First-principles data

r2SCAN+D3(BJ) run on SnGe5P6 (Cm), at 6 GPa finished: volume = 20.1 Å³ per atom
GW (G₀W₀@r2SCAN) run on monoclinic Ga2S3 (Cc) finished: calculated band gap = 3.51 eV [experiment: band gap 3.05 eV (monoclinic, single crystal, 300 K, thermoreflectance)]
r2SCAN run on HfZr2AgN (P4/mmm) finished: formation energy = -0.81 eV per atom
r2SCAN run on CrAs2F (C2) finished: calculated band gap = 0.00 eV
r2SCAN+rVV10 run on Nb2Se3 (P63/mmc) finished: barrier to sliding = 1.65 meV/Å², barrier to sliding, at the harder gap if there are two = 1.65 meV/Å²
r2SCAN run on HfZrIr4Zn2 (P4/mmm) finished: shear modulus = 92.2 GPa, Young's modulus = 243 GPa, Poisson ratio = 0.32, density = 15.6 g/cm³, hydrostatic bulk modulus = 225 GPa, universal anisotropy index = 0.57
r2SCAN run on La2Ni5Ga4 (Fmmm) finished: elastic constant (C11) = 168 GPa, elastic constant (C12) = 73.0 GPa, elastic constant (C13) = 108 GPa, elastic constant (C22) = 125 GPa, elastic constant (C23) = 80.1 GPa, elastic constant (C33) = 172 GPa
r2SCAN+rVV10 run on C2H10AlN (P21/c) finished: volume = 9.0 Å³ per atom [experiment: volume 9.77 Å³/atom (150 K, diffraction)]
r2SCAN run on La6Ir2PtN (P21/c) finished: mean Bader basin volume (La) = 24.8 Å³, mean Bader basin volume (Ir) = 36.0 Å³, mean Bader basin volume (Pt) = 31.9 Å³, mean Bader basin volume (N) = 16.3 Å³
r2SCAN run on Sr5Ca4 (I4/mmm) finished: volume = 50.3 Å³ per atom
r2SCAN run on Zr3O2 (R-3c), Zr 3d photoelectron line, reference: zirconium, in space group 194 finished: binding energy from the Fermi level = 179.52 eV, binding energy shift = 0.72 eV, initial state part of the shift = 0.56 eV, screening part of the shift = 0.16 eV
r2SCAN+rVV10 run on LiGeSbTe3 (P3m1) finished: distance to the next valence band = 0.20 eV
r2SCAN run on Mo3RuB3 (Cmcm) finished: nearest neighbours (B–B) = 1.83 Å, nearest neighbours (Ru–B) = 2.18 Å, nearest neighbours (Mo–B) = 2.29 Å
r2SCAN run on La2CeYN4 (P2/m) finished: electrons per atom (filled shells, La 5d) = 1.5, band centre from the Fermi level (filled shells, La 5d) = -2.61 eV, electrons per atom (filled shells, La 4f) = 0.2, band centre from the Fermi level (filled shells, La 4f) = -2.37 eV, electrons per atom (filled shells, Ce 5d) = 1.7, band centre from the Fermi level (filled shells, Ce 5d) = -2.90 eV
r2SCAN run on Zr3Rh4In (Pmma) finished: plasma frequency = 3.46 eV, rms Fermi velocity = 3.50 ×10⁵ m/s, resistivity times mean free path = 15.4 ×10⁻¹⁶ Ω m², lowest plasma frequency = 2.31 eV, highest plasma frequency = 4.05 eV, resistivity times mean free path along best axis = 11.9 ×10⁻¹⁶ Ω m²
r2SCAN+rVV10 run on ZnRuCl6 (C2/m) finished: energy above hull = 36 meV/atom, cohesive energy = 3.02 eV/atom, density = 3.48 g/cm³
r2SCAN+U run on Cs2Zn3NpF12 (R-3m) finished: energy above hull = 29 meV/atom, density = 4.92 g/cm³
r2SCAN+rVV10 shifted to the HSE06 gap run on C12H10Cl2Cu2N2 (P21/c) finished: calculated onset above band gap = 0.06 eV, onset of direct absorption at 10 per μm = 2.28 eV, efficiency of an ideal solar cell 0.5 μm thick by direct absorption = 24.4 %
r2SCAN run on Cu2SnF8 (C2/m) finished: volume = 12.4 Å³ per atom
a hydrogen-like model (on r2SCAN+rVV10's band mass) run on sulphotsumoite (Bi3Te2S), Bi monovacancy (remark: a hydrogen-like estimate) finished: defect's acceptor level by HSE06, above the valence-band top = 0.00 eV, defect's deepest level by HSE06, from the nearer band edge = 0.01 eV
HSE06+D3(BJ) run on PtTaS2Te2 (P3m1) (remark: doubtful: it includes the strain energy of another functional's geometry) finished: formation energy = -0.54 eV per atom
r2SCAN+rVV10 run on amorphous Ti80Bi20 oxide (remark: a learned potential made the glass; this method failed its lab check; its conductivities tend to be low) finished: Allen-Feldman thermal conductivity (600 K) = 1.15 W/(m K)
r2SCAN run on CsVO3 (Pbcm) finished: bulk over shear modulus = 1.86, longitudinal sound speed = 3.26 km/s, transverse sound speed = 1.82 km/s, mean sound speed = 2.03 km/s, Debye temperature = 225 K, minimum lattice thermal conductivity = 0.53 W/(m K)
r2SCAN run on (101)-oriented ZrCo2Si2 surface (I4/mmm), terminated by Co over Si and, on the other side, terminated by Zr over Co finished: mean surface energy = 2.77 J/m², mean tensile surface stress averaged over directions = 1.1 N/m
r2SCAN run on BaS3 (P21212) finished: powder d = 2.12 pm/V, largest d with pump and harmonic polarised alike = 2.89 pm/V, Miller ratio = 0.022 pm/V
r2SCAN+U run on (01-11)-oriented BaCoO2 surface (P3121), terminated by half a layer of O over half a layer of Ba, half a layer of O and Co finished: surface energy = 0.81 J/m²
PBEsol run on Zr2Fe3Al (P63/mmc) finished: largest spin polarisation along any direction of a current that phonons alone scatter = 0.00 %, size of the mean spin polarisation of a current that phonons alone scatter = 0.00 %, phonon-limited resistivity at 300 K along the best direction = 101.75 μΩ cm
r2SCAN shifted to the HSE06 gap run on Hf(Se2O5)(SeO4) (Cc) finished: refractive index at long wavelengths = 1.81, electronic permittivity = 3.27, refractive index at 589 nm = 1.84, birefringence at long wavelengths = 0.038, birefringence at 589 nm = 0.043, Abbe number = 35
SevenNet-l3i5 (machine-learned potential) run on Lu2SnN (R-3m) finished: volume = 19.2 Å³ per atom
r2SCAN + spin-orbit coupling run on MnCoAl5 (P4/mmm) finished: orbital moments (spins along c, Co) = 0.009 μB, orbital moments (spins along a, Co) = 0.006 μB
r2SCAN run on YPdCuZn (R3m) finished: colour CIELAB (L*) = 80, colour CIELAB (a*) = 6, colour CIELAB (b*) = 13, colour CIELAB (C*) = 14
HSE06 run on CeZrS4 (P4/nmm), 2/2 SL finished: calculated band gap = 0.74 eV